Computed values

| Crystal | Space group | Theory | Result | observed |
|---|---|---|---|---|
| V2C | P-3m1 | PET-OMAD-S (machine-learned potential) | wavenumber of the lowest-lying optical phonon at the Brillouin zone centre (negative if imaginary) 236.4 cm^-1; mean linear expansion coefficient α at 300 K 5.139 10⁻⁶/K; basal-plane linear expansion coefficient α⊥ at 300 K 6.421 10⁻⁶/K; linear expansion coefficient α∥c at 300 K 2.578 10⁻⁶/K; Grüneisen γ(300 K) 1.180; Cp at 300 K 54.66 J/(mol K) | V2C (phase not stated): heat capacity 55.9 J/(mol K) (298.15 K) |
| hexagonal Ga₂Ta | #191 | PBEsol | wavenumber of the lowest-lying optical phonon at the Brillouin zone centre (negative if imaginary) 84.48 cm^-1; mean linear expansion coefficient α at 300 K 12.39 10⁻⁶/K; basal-plane linear expansion coefficient α⊥ at 300 K 10.15 10⁻⁶/K; linear expansion coefficient α∥c at 300 K 16.88 10⁻⁶/K; Grüneisen γ(300 K) 2.131; Cp at 300 K 74.52 J/(mol K) | - |
| CdCl2 | Pnnm | PBEsol | wavenumber of the lowest-lying optical phonon at the Brillouin zone centre (negative if imaginary) 52.32 cm^-1; mean linear expansion coefficient α at 300 K 21.69 10⁻⁶/K; Grüneisen γ(300 K) 1.304; Cp at 300 K 73.44 J/(mol K); entropy at 298.15 K 120.96 J/(mol K) | CdCl2 (R-3m): heat capacity 73.22 J/(mol K) (298 K), standard entropy 115.3 J/(mol K) (298.15 K, evaluated compilation) |
| SrRh2P2 | I4/mmm | PET-OMAD-S (machine-learned potential) | wavenumber of the lowest-lying optical phonon at the Brillouin zone centre (negative if imaginary) 93.49 cm^-1; mean linear expansion coefficient α at 300 K 10.54 10⁻⁶/K; Grüneisen γ(300 K) 1.101; Cp at 300 K 115.50 J/(mol K); entropy at 298.15 K 160.75 J/(mol K) | - |
| trigonal Al₂SbP | #156 | PBEsol | wavenumber of the lowest-lying optical phonon at the Brillouin zone centre (negative if imaginary) 63.40 cm^-1; mean linear expansion coefficient α at 300 K 3.165 10⁻⁶/K; Grüneisen γ(300 K) 0.419; Cp at 300 K 87.84 J/(mol K); entropy at 298.15 K 111.72 J/(mol K) | - |
| Heusler InNi₂Mg | - | PBEsol | wavenumber of the lowest-lying optical phonon at the Brillouin zone centre (negative if imaginary) 139.0 cm^-1; mean linear expansion coefficient α at 300 K 14.57 10⁻⁶/K; Grüneisen γ(300 K) 1.919; Cp at 300 K 97.32 J/(mol K); entropy at 298.15 K 132.12 J/(mol K) | - |
| hcp yttrium (Y) | - | PET-OMAD-S (machine-learned potential) | wavenumber of the lowest-lying optical phonon at the Brillouin zone centre (negative if imaginary) 94.01 cm^-1; mean linear expansion coefficient α at 300 K 6.593 10⁻⁶/K; Grüneisen γ(300 K) 0.551; Cp at 300 K 24.54 J/(mol K); entropy at 298.15 K 44.93 J/(mol K) | linear thermal expansion coefficient 10.6 10⁻⁶/K (hcp, 298 K), Grüneisen parameter 1 (295 K, from tabulated expansion), heat capacity 25.3 J/(mol K) (hexagonal, 298 K), standard entropy 10.63 cal/(mol K) (298.15 K, heat-capacity calorimetry) |
| tetragonal FeTi₂ | #140 | PBEsol | wavenumber of the lowest-lying optical phonon at the Brillouin zone centre (negative if imaginary) 133.6 cm^-1; mean linear expansion coefficient α at 300 K 7.357 10⁻⁶/K; Grüneisen γ(300 K) 1.249; Cp at 300 K 72.48 J/(mol K); entropy at 298.15 K 91.53 J/(mol K) | - |